First-principles data

crystal  space group  system  functional  calculated energy band gap [eV]  expt.
Li4ZnSe3  #9  -  DFT-r2SCAN  2.46  -
KAlBr6  #1  -  DFT-HSE06  3.34  -
RuAsSe  #14  -  rMGGAC  0.87  -
Sr2CrNbO6  Fm-3m  spins alternating (111) planes  DFT-HSE06  3.89  Sr2CrNbO6 (Fm-3m): band gap 2.36 eV (diffuse reflectance)